RbKHgTe [F-43m, no. 216] was studied in DFT-PBEsol, where its mean atomic volume equals 35.9 Å³/atom. KLiSe [P-6m2, no. 187] was studied in SevenNet-0 (machine-learned potential), where its mean atomic volume equals 26.5 Å³/atom. When KLiSe (P4/nmm) is measured, the volume is 24.62 Å³/atom (diffraction). Within DFT (r2SCAN), Sr2Zn5Sn3 [Ibam, no. 72] is found to have a mean atomic volume of 23.0 Å³/atom. Ni2VGa [P4/mmm] was studied in DFT (r2SCAN), where its mean atomic volume equals 12.0 Å³/atom. As measured, Ni2VGa (Fm-3m) has a volume of 12.23 Å³/atom (diffraction). Within DFT (r2SCAN), Ba3Pd6Tl5 [Immm, no. 71] is found to have a mean atomic volume of 24.8 Å³/atom. Within hybrid DFT (HSE06), dimanganese antimonide (Mn2Sb) [P4/nmm, no. 129] (remark: not the ground state; doubtful) is found to have a mean atomic volume of 20.8 Å³/atom. Measurements on it find a volume of 18.17 Å³/atom (diffraction). NaPb2LaI8 [P2/m, no. 10] was studied in r2SCAN+rVV10, where its mean atomic volume equals 43.1 Å³/atom. Within MACE-MPA-0 (machine-learned potential), Ta2WMo6 [C2/m, no. 12] (ε_[001] = +1%, uniaxial) is found to have a mean atomic volume of 16.3 Å³/atom. Fr2PtBi2 [Cmcm] was studied in r2SCAN+rVV10, where its mean atomic volume equals 41.6 Å³/atom. Within DFT (r2SCAN), Eu3N2Cl [P63/mmc, no. 194] is found to have a mean atomic volume of 19.4 Å³/atom.